DFT (PBE) run on tetragonal PtBe (P4/mmm, tetragonal) finished: average volume per atom = 11.6 Å³/atom
DFT (r2SCAN) run on Sr3Ga2Ge4O14 (P321) finished: average volume per atom = 13.0 Å³/atom
hybrid DFT (HSE06) run on tetragonal FeOsO4 (I41md, tetragonal) finished: average volume per atom = 10.6 Å³/atom
r²SCAN+U run on cubic AcVO3 (Pm-3m, cubic) finished: average volume per atom = 12.6 Å³/atom
DFT (PBE) run on trigonal TiNbSi (P3m1, trigonal) finished: average volume per atom = 17.4 Å³/atom
PET-OMAD-S (machine-learned potential) run on cubic Ba2Cl3F (Pn-3m, cubic) finished: average volume per atom = 29.3 Å³/atom
PET-OMAD-S (machine-learned potential) run on YSi2 (R-3m) finished: average volume per atom = 20.3 Å³/atom; vs observed: YSi2 (P6/mmm): volume = 17.71 Å³/atom (diffraction)
DFT (r2SCAN) run on hexagonal NaCaAs (P-62m, hexagonal) finished: average volume per atom = 24.2 Å³/atom
DFT (PBE) run on cubic CaYTl2 (Fm-3m, cubic) finished: average volume per atom = 28.4 Å³/atom
DFT (PBEsol) run on tetragonal TiAgCuW (P4mm, tetragonal) finished: average volume per atom = 14.9 Å³/atom
r²SCAN+rVV10 run on hexagonal Na6MgSe3S (P63mc, hexagonal) finished: average volume per atom = 24.0 Å³/atom
DFT (PBE) run on δ′-NbN, +2% (0001) biaxial strain finished: average volume per atom = 11.0 Å³/atom; vs observed: unstrained NbN (P63/mmc): volume = 10.55 Å³/atom (diffraction)
DFT (PBE) run on tetragonal RbAlSi (P4/nmm, tetragonal) finished: average volume per atom = 28.6 Å³/atom
DFT (PBEsol) run on rock-salt LuS (Fm-3m), +0.75% biaxial strain in the (001) plane finished: average volume per atom = 18.9 Å³/atom; vs observed: unstrained LuS (Fm-3m): volume = 18.82 Å³/atom (diffraction)
r²SCAN+U run on KMo2F6 (I-4m2) finished: average volume per atom = 18.2 Å³/atom
r²SCAN+rVV10 run on rhombohedral AcGaO (R-3m, rhombohedral) finished: average volume per atom = 21.7 Å³/atom
HSE06+D3 run on tetragonal LiInS2 (P-4m2, tetragonal) finished: average volume per atom = 21.5 Å³/atom; vs observed: LiInS2 (Pna21): volume = 22.43 Å³/atom (diffraction)
DFT (PBEsol) run on half-Heusler TiCoSb, +1.2% (001) biaxial strain finished: average volume per atom = 16.7 Å³/atom
DFT (r2SCAN) run on tetragonal GdCoP (I41md, tetragonal) finished: average volume per atom = 17.2 Å³/atom
DFT (r2SCAN) run on tetragonal PrPt3B (P4mm, tetragonal) finished: average volume per atom = 16.6 Å³/atom; vs observed: volume = 16.15 Å³/atom (diffraction)
r²SCAN+rVV10 run on monoclinic AgTe2Br (C2, monoclinic) finished: average volume per atom = 32.2 Å³/atom
r²SCAN+U run on tetragonal RbBiV2O6 (P4/mmm, tetragonal) finished: average volume per atom = 15.0 Å³/atom
hybrid DFT (HSE06) run on Li2ZnGeO4 (I-4) finished: average volume per atom = 10.9 Å³/atom
DFT (r2SCAN) run on tetragonal YbCu2Ge2 (I4/mmm, tetragonal) finished: average volume per atom = 16.8 Å³/atom
DFT (PBE) run on monoclinic Ge2Bi2S2Te3 (Cm, monoclinic) finished: average volume per atom = 32.2 Å³/atom
r²SCAN+rVV10 run on orthorhombic CsPH2 (Amm2, orthorhombic) finished: average volume per atom = 21.5 Å³/atom
DFT (r2SCAN) run on orthorhombic Y3Pt6Al5 (Immm, orthorhombic) finished: average volume per atom = 18.0 Å³/atom
DFT (PBEsol) run on GaSb-I, +0.75% (110) biaxial strain finished: average volume per atom = 28.8 Å³/atom
revTPSS run on tetragonal B2NAs (P-4m2, tetragonal) finished: average volume per atom = 9.5 Å³/atom
DFT (PBE) run on B2 MgTl finished: average volume per atom = 26.0 Å³/atom; vs observed: volume = 23.88 Å³/atom (diffraction)
DFT (r2SCAN) run on tetragonal Cs3BeI5 (I4/mcm, tetragonal) finished: average volume per atom = 46.7 Å³/atom
r²SCAN+rVV10 run on K2PdF4 (P4/mmm) finished: average volume per atom = 17.6 Å³/atom